{"compound": "C6H18Mn2O16", "space_group": "P-1", "method": "r²SCAN+U+rVV10 shifted to the HSE06 gap", "principal refractive index at 589 nm (22° from a)": 1.52, "index of refraction at 37° to the b-axis for a wavelength of 589 nm": 1.59, "refractive index n for 589 nm light polarised at 17° to the c axis": 1.67}
{"compound": "Al2(B3O7)(OH)", "space_group": "Pnma", "method": "r²SCAN", "bulk modulus B [GPa]": 42}
{"compound": "Ti4Nb3Bi", "space_group": "P4/mmm", "method": "r²SCAN", "ratio of absorption cross-section to particle volume for a small sphere suspended in water at wavelengths of 400 to 700 nm [μm²/μm³]": 13, "ratio of absorption cross-section to particle volume for a small sphere suspended in water at wavelengths of 700 to 1350 nm [μm²/μm³]": 4.0}
{"compound": "Mg2CaBN3", "space_group": "P6_3/mmc", "system": "(0001) plane strained biaxially by -1.5%", "method": "GGA-PBEsol", "lowest zone-center optical phonon frequency (negative if imaginary) [cm⁻¹]": 45.78}
{"compound": "Cd4Te3Se", "space_group": "P-43m", "system": "Cd 3d5/2 core level", "method": "HSE", "core-level-to-VBM binding energy difference [eV]": 402.09}
{"compound": "Er on ZnSe(110)", "method": "r²SCAN", "interfacial energy per unit area (γ_int) [J m-2]": -4.44}
{"compound": "Sr3Al2Sn2", "space_group": "Immm", "method": "r²SCAN", "average volume per atom [A^3/atom]": 32, "experimental value": "volume = 31.21 Å³/atom (diffraction)"}
{"compound": "C3H4F3NO", "space_group": "P2_1/c", "method": "r²SCAN+rVV10", "energy separation between the two highest valence bands [eV]": 0.00}
{"compound": "Ca2C2H", "space_group": "C2/c", "method": "r²SCAN", "imaginary dielectric function ε2 (interband only) at 0.5 eV": 16, "imaginary dielectric function ε2 (interband only) at 0.75 eV": 8.0, "imaginary dielectric function ε2 (interband only) at 1 eV": 9.4, "imaginary dielectric function ε2 (interband only) at 1.25 eV": 5.3, "imaginary dielectric function ε2 (interband only) at 1.5 eV": 3.1, "imaginary dielectric function ε2 (interband only) at 2 eV": 2.2}
{"compound": "NaSiP", "space_group": "Cmcm", "method": "r²SCAN", "principal component of the electric field gradient at the phosphorus site [×10²¹ V/m²]": -7.38, "(Vxx − Vyy)/Vzz at the P site": 0.53}
{"compound": "CsHgZnF6", "space_group": "Imma", "method": "r²SCAN", "average volume per atom [A^3/atom]": 18}
{"compound": "BaZn2P2", "space_group": "I4/mmm", "method": "HSE06 + SOC", "intrinsic thermopower at room temperature [μV K⁻¹]": -151, "intrinsic thermopower at 600 K [μV K⁻¹]": -128, "intrinsic thermopower at 900 K [μV K⁻¹]": -107}
{"compound": "Ca2MgIr4P3", "space_group": "P-4m2", "method": "r²SCAN", "density of states at the Fermi level with spin-orbit coupling [per eV per atom]": 0.34, "cohesive energy Ec including the spin-orbit interaction [eV atom⁻¹]": 4.99}
{"compound": "BaAl2Se4", "space_group": "Cccm", "system": "conduction electrons", "method": "r²SCAN + SOC", "thermopower at room temperature for a doping level of 1e+18 cm⁻³ [μV K⁻¹]": -420, "thermopower at room temperature for a doping level of 1e+19 cm⁻³ [μV K⁻¹]": -229, "thermopower at room temperature for a doping level of 1e+20 cm⁻³ [μV K⁻¹]": -87}
{"compound": "Fe2Co", "space_group": "Cmmm", "method": "r²SCAN", "net magnetization [μB per atom]": 2.4}
{"compound": "(100) Mg2TaN3 surface", "space_group": "Cmc2_1", "system": "Mg termination above N", "method": "r²SCAN", "surface formation energy [J m-2]": 1.3}